r2SCAN run on half-Heusler MgCuBi (F-43m) finished: atomic volume = 21.4 Å3/atom
r2SCAN run on cubic Laves phase LuCo2 (Fd-3m) finished: atomic volume = 14.6 Å3/atom [observed: volume = 15.06 Å³/atom (diffraction)]
PBE run on Sr3Nb2O8 (R-3m) finished: atomic volume = 16.2 Å3/atom
rev-vdW-DF2 run on ZrTiC (R3m) finished: atomic volume = 14.9 Å3/atom
PBE run on LiSrN (P42/mmc) finished: atomic volume = 18.2 Å3/atom
PBEsol run on ordered Mg0.3Zn0.7Te (P-4m2) finished: atomic volume = 29.5 Å3/atom
r2SCAN+rVV10 run on Pb2MgBr2F4 (P4mm) finished: atomic volume = 22.7 Å3/atom
PET-OMAD-S (machine-learned potential) run on ordered In0.75Al0.25P (P3m1) finished: atomic volume = 24.1 Å3/atom
GFN1-xTB (tight binding) run on ordered In0.5Ga0.5P (P3m1) finished: atomic volume = 24.1 Å3/atom
r2SCAN run on Mn3Co4 (R-3) finished: atomic volume = 11.5 Å3/atom
PBE run on L21 YbAu2In finished: atomic volume = 21.7 Å3/atom [observed: volume = 20.18 Å³/atom (diffraction)]
r2SCAN+rVV10 run on Na4Zn2SnGe (Pmmn) finished: atomic volume = 24.2 Å3/atom